Calculated properties

compound  space group  method  result  expt.
HfNi9Ge2  P4/mmm  r2SCAN meta-GGA  Vzz at the Hf nucleus 5.08 ×10²¹ V/m²; ηQ(Hf) 0.00; absolute value of the nuclear quadrupole coupling constant of hafnium 414 MHz; highest nuclear quadrupole resonance frequency of hafnium 88.7 MHz; Vzz at the Ge nucleus 0.22 ×10²¹ V/m²; ηQ(Ge) 0.00  -
ZnPt3O6  Cmmm  r2SCAN meta-GGA  Vzz at the Zn nucleus 5.75 ×10²¹ V/m²; ηQ(Zn) 0.41; absolute value of the nuclear quadrupole coupling constant of zinc 17.0 MHz; highest nuclear quadrupole resonance frequency of zinc 4.94 MHz  -
LaFeBN  P4/nmm  r2SCAN meta-GGA  Vzz at the La nucleus 3.01 ×10²¹ V/m²; ηQ(La) 0.00; absolute value of the nuclear quadrupole coupling constant of lanthanum 15.0 MHz; highest nuclear quadrupole resonance frequency of lanthanum 3.21 MHz; Vzz at the Fe nucleus -0.58 ×10²¹ V/m²; ηQ(Fe) 0.00  -
CsRbPdBr4  Pmmm  r2SCAN+rVV10  Vzz at the Cs nucleus 3.47 ×10²¹ V/m²; ηQ(Cs) 0.01; absolute value of the nuclear quadrupole coupling constant of cesium 0.287 MHz; highest nuclear quadrupole resonance frequency of cesium 0.062 MHz; Vzz at the Rb nucleus -1.83 ×10²¹ V/m²; ηQ(Rb) 0.78  -
LaNiRhGaSn  P4/nmm  r2SCAN meta-GGA  Vzz at the Ga nucleus 4.25 ×10²¹ V/m²; ηQ(Ga) 0.00; absolute value of the nuclear quadrupole coupling constant of gallium 17.6 MHz; highest nuclear quadrupole resonance frequency of gallium 8.78 MHz; Vzz at the Sn nucleus 1.39 ×10²¹ V/m²; ηQ(Sn) 0.00  -
Na3MoO4(IO3)  P-1  r2SCAN meta-GGA  Vzz at the Mo nucleus 1.89 ×10²¹ V/m²; ηQ(Mo) 0.50; absolute value of the nuclear quadrupole coupling constant of molybdenum 1.01 MHz; highest nuclear quadrupole resonance frequency of molybdenum 0.289 MHz; Vzz at the I nucleus -56.0 ×10²¹ V/m²; ηQ(I) 0.07  -
Y2Au6In  C2/m  r2SCAN meta-GGA  Vzz at the Y nucleus -2.75 ×10²¹ V/m²; ηQ(Y) 0.23; Vzz at the In nucleus -2.55 ×10²¹ V/m²; ηQ(In) 0.82; absolute value of the nuclear quadrupole coupling constant of indium 47.6 MHz; highest nuclear quadrupole resonance frequency of indium 7.49 MHz  -
B11 TiAu  P4/nmm  r2SCAN meta-GGA  Vzz at the Ti nucleus 2.05 ×10²¹ V/m²; ηQ(Ti) 0.00; absolute value of the nuclear quadrupole coupling constant of titanium 12.3 MHz; highest nuclear quadrupole resonance frequency of titanium 2.63 MHz  -
Zr2AlSi  Amm2  r2SCAN meta-GGA  Vzz at the Al nucleus 0.87 ×10²¹ V/m²; ηQ(Al) 0.41; absolute value of the nuclear quadrupole coupling constant of aluminum 3.08 MHz; highest nuclear quadrupole resonance frequency of aluminum 0.896 MHz; Vzz at the Si nucleus -0.64 ×10²¹ V/m²; ηQ(Si) 0.10  -
HfTi5N6  C2/m  r2SCAN meta-GGA  Vzz at the Hf nucleus -1.18 ×10²¹ V/m²; ηQ(Hf) 0.03; absolute value of the nuclear quadrupole coupling constant of hafnium 96.2 MHz; highest nuclear quadrupole resonance frequency of hafnium 20.6 MHz  -
La2CuZnAs2O2  P-4m2  r2SCAN meta-GGA  Vzz at the As nucleus -8.88 ×10²¹ V/m²; ηQ(As) 0.27; absolute value of the nuclear quadrupole coupling constant of arsenic 66.8 MHz; highest nuclear quadrupole resonance frequency of arsenic 33.8 MHz  -
WFeCo2  P4/mmm  r2SCAN meta-GGA  Vzz at the W nucleus 1.61 ×10²¹ V/m²; ηQ(W) 0.00; Vzz at the Fe nucleus 2.83 ×10²¹ V/m²; ηQ(Fe) 0.00; Vzz at the Co nucleus 0.62 ×10²¹ V/m²; ηQ(Co) 0.43  -
CuCrP2S6  P21/c  r2SCAN+rVV10  Vzz at the Cu nucleus 6.16 ×10²¹ V/m²; ηQ(Cu) 0.05; absolute value of the nuclear quadrupole coupling constant of copper 32.8 MHz; highest nuclear quadrupole resonance frequency of copper 16.4 MHz; Vzz at the Cr nucleus -1.02 ×10²¹ V/m²; ηQ(Cr) 0.93  -
TlSc2I6  C2/m  r2SCAN+rVV10  Vzz at the Tl nucleus -4.38 ×10²¹ V/m²; ηQ(Tl) 0.27; Vzz at the Sc nucleus 2.18 ×10²¹ V/m²; ηQ(Sc) 0.43; absolute value of the nuclear quadrupole coupling constant of scandium 11.6 MHz; highest nuclear quadrupole resonance frequency of scandium 2.43 MHz  -
SrLa2MgIr  P4/mmm  r2SCAN meta-GGA  Vzz at the Mg nucleus -3.85 ×10²¹ V/m²; ηQ(Mg) 0.00; absolute value of the nuclear quadrupole coupling constant of magnesium 18.5 MHz; highest nuclear quadrupole resonance frequency of magnesium 5.55 MHz  -
K4LaAc3Te8  R-3m  r2SCAN+rVV10  Vzz at the La nucleus 1.46 ×10²¹ V/m²; ηQ(La) 0.00; absolute value of the nuclear quadrupole coupling constant of lanthanum 7.29 MHz; highest nuclear quadrupole resonance frequency of lanthanum 1.56 MHz; Vzz at the Ac nucleus 4.66 ×10²¹ V/m²; ηQ(Ac) 0.26  -
Ti3Pd4  R-3  r2SCAN meta-GGA  Vzz at the Ti nucleus -1.69 ×10²¹ V/m²; ηQ(Ti) 0.12; absolute value of the nuclear quadrupole coupling constant of titanium 10.1 MHz; highest nuclear quadrupole resonance frequency of titanium 2.17 MHz  -
Ga-1212 (Sr2YCu2GaO7)  -  r2SCAN meta-GGA  Vzz at the Cu nucleus -6.52 ×10²¹ V/m²; ηQ(Cu) 0.05; absolute value of the nuclear quadrupole coupling constant of copper 34.7 MHz; highest nuclear quadrupole resonance frequency of copper 17.3 MHz; Vzz at the Ga nucleus -9.34 ×10²¹ V/m²; ηQ(Ga) 0.21  -
Mg2Ir2AgZn5  P4/mbm  r2SCAN meta-GGA  Vzz at the Mg nucleus -4.15 ×10²¹ V/m²; ηQ(Mg) 0.67; absolute value of the nuclear quadrupole coupling constant of magnesium 20.0 MHz; highest nuclear quadrupole resonance frequency of magnesium 5.58 MHz; ηQ(Ag) 0.00  -
C20H20N2NiO10  P-1  r2SCAN+rVV10  Vzz at the N nucleus -5.10 ×10²¹ V/m²; ηQ(N) 0.41; absolute value of the nuclear quadrupole coupling constant of nitrogen 2.52 MHz; highest nuclear quadrupole resonance frequency of nitrogen 2.15 MHz; Vzz at the Ni nucleus -3.32 ×10²¹ V/m²; ηQ(Ni) 0.17  -
C7H5N3OS  P21/c  r2SCAN+rVV10  Vzz at the O nucleus 14.0 ×10²¹ V/m²; ηQ(O) 0.22; absolute value of the nuclear quadrupole coupling constant of oxygen 8.67 MHz; highest nuclear quadrupole resonance frequency of oxygen 2.58 MHz; Vzz at the S nucleus 21.2 ×10²¹ V/m²; ηQ(S) 0.65  -
ZrS  P4/nmm  r2SCAN meta-GGA  Vzz at the Zr nucleus 3.66 ×10²¹ V/m²; ηQ(Zr) 0.00; absolute value of the nuclear quadrupole coupling constant of zirconium 15.6 MHz; highest nuclear quadrupole resonance frequency of zirconium 4.67 MHz; Vzz at the S nucleus 1.79 ×10²¹ V/m²; ηQ(S) 0.00  -
Ra2CoB6O12  R-3  r2SCAN+U  Vzz at the Ra nucleus 16.2 ×10²¹ V/m²; ηQ(Ra) 0.03; Vzz at the Co nucleus 8.85 ×10²¹ V/m²; ηQ(Co) 0.44; absolute value of the nuclear quadrupole coupling constant of cobalt 89.9 MHz; highest nuclear quadrupole resonance frequency of cobalt 18.9 MHz  -
BaCrO4  P21/c  r2SCAN meta-GGA  Vzz at the Ba nucleus 7.77 ×10²¹ V/m²; ηQ(Ba) 0.22; absolute value of the nuclear quadrupole coupling constant of barium 44.3 MHz; highest nuclear quadrupole resonance frequency of barium 22.3 MHz; Vzz at the Cr nucleus -1.51 ×10²¹ V/m²; ηQ(Cr) 0.79  BaCrO4 (Pnma): field gradient asymmetry 0.16 (for Cr, at room temperature, by nuclear magnetic resonance, on a powder)